Calculated properties

We ran r²SCAN on MgAuC3N3 (space group P21/m) and found that its volume is 16.4 Å³/atom.

We ran WC on rock-salt InSe (space group Fm-3m) and found that its volume is 25.3 Å³/atom.

When hcp Ag (space group P63/mmc) is calculated with WC, the volume is 16.9 Å³/atom. Experimentally, it has a volume of 17.81 Å³/atom (diffraction).

When WI4F2 (space group I4/m) is calculated with r2SCAN+rVV10, the volume is 29.6 Å³/atom.